First-principles data

r2SCAN+U run on Mn3MoO6 in R-3, #148 finished: average volume per atom = 11.8 Å³/atom
DFT-r2SCAN run on Lu2UO6 in Immm, #71 finished: average volume per atom = 12.0 Å³/atom
DFT-HSE06 run on Ta5Rh in P4/mmm, #123, -2% biaxial strain parallel to (001) finished: average volume per atom = 17.0 Å³/atom
DFT-r2SCAN run on MnFePt2 in P4/mmm finished: average volume per atom = 14.3 Å³/atom
DFT-PBEsol run on Ti2Co2NiCuIn2 in P-4m2, #115 finished: average volume per atom = 13.8 Å³/atom
DFT-r2SCAN run on LaBePuN3 in P-1, #2 finished: average volume per atom = 14.6 Å³/atom
r2SCAN+rVV10 run on Cs3Ho3US8 in R-3m, #166 finished: average volume per atom = 30.1 Å³/atom
DFT-PBEsol run on Pd6Ag3Te in P21/m, #11 finished: average volume per atom = 15.9 Å³/atom
DFT-PBEsol run on In7NSb6 in R3m, #160 finished: average volume per atom = 31.8 Å³/atom
DFT-r2SCAN run on Ni4ZnSi in C2/m, #12 finished: average volume per atom = 10.9 Å³/atom
DFT-r2SCAN run on Sc2AsO in R-3m, #166 finished: average volume per atom = 15.4 Å³/atom
DFT (LDA) run on InAl4AsPSb3 in Cm, #8 finished: average volume per atom = 26.1 Å³/atom
PBE+D3 run on CsSmGeSe4 in P212121, #19 finished: average volume per atom = 30.9 Å³/atom [experiment: volume 31.04 Å³/atom (298 K, diffraction)]
EAM (force field) run on W5Mo3 in P4/mmm, #123 finished: average volume per atom = 15.9 Å³/atom
DFT-r2SCAN run on Ca6AuIn3 in P21/m finished: average volume per atom = 29.2 Å³/atom
rigid-ion Morse (force field) run on TiSnGe2O8 in Immm, #71 finished: average volume per atom = 10.3 Å³/atom